Terbium's first ionization energy is 5.86 eV. Dysprosium's first ionization energy is 5.94 eV. The element holmium has a first ionization energy of 6.02 eV. The first ionization energy of erbium is 6.11 eV.